Computed values

## CsInHf2O6 in P4/mmm
PBE results
V/N: 14 Å³/atom

## tetragonal AlIn2N3 in I-4m2, uniaxial strain ε = +3.6% along [001]
PBEsol results
V/N: 14 Å³/atom

## body-centered cubic Nb
r2SCAN results
V/N: 18 Å³/atom
experimental value: volume = 18.56 Å³/atom (diffraction)

## tetragonal Os4Zr3Sc2Cl2 in P-4m2
PBE results
V/N: 20 Å³/atom